With r2SCAN+rVV10, we obtain for C9H6Br3F6N3O4S2 in P-1 a cell volume per atom of 13.3 Å³/atom.

Calculations on CuCd2GaTe4 in I-42m with SevenNet-0 (machine-learned potential) yield a cell volume per atom of 32.0 Å³/atom.

Calculations on sulfur(IV) oxide in Aea2 (P = 6 GPa) with rev-vdW-DF2 yield a cell volume per atom of 13.4 Å³/atom. Measurements on SO2 (Aea2) at ambient pressure find a volume of 18.45 Å³/atom (143 K, diffraction).

With SevenNet-l3i5 (machine-learned potential), we obtain for Co4GaMoRh2 in P4/mmm a cell volume per atom of 12.6 Å³/atom.

Calculations on Nb12IrAl3 in Pmmm with DFT (r2SCAN) yield a cell volume per atom of 17.3 Å³/atom.

With DFT-PBEsol, we obtain for CuScSeTe in R3m a cell volume per atom of 26.2 Å³/atom.

With PET-MAD-S 1.6 (machine-learned potential), we obtain for AlF6LiRb2 in Fm-3m a cell volume per atom of 13.2 Å³/atom.

Calculations on As3In6NP2 in P3m1 ((0001)-plane biaxial strain: +1%) with GFN1-xTB (tight binding) yield a cell volume per atom of 25.7 Å³/atom.

Calculations on CdCu2GeTe4 in I-42m (ε_[001] = -1%, uniaxial) with DFT-PBEsol yield a cell volume per atom of 27.8 Å³/atom.

With DFT (r2SCAN), we obtain for AlGaNbTi in Pmmm a cell volume per atom of 16.0 Å³/atom.

Calculations on Ca5Ag2Bi in I4/mcm with DFT (r2SCAN) yield a cell volume per atom of 30.5 Å³/atom.

With r2SCAN+D3(BJ), we obtain for AlC2MgV4 in P-6m2 a cell volume per atom of 12.3 Å³/atom.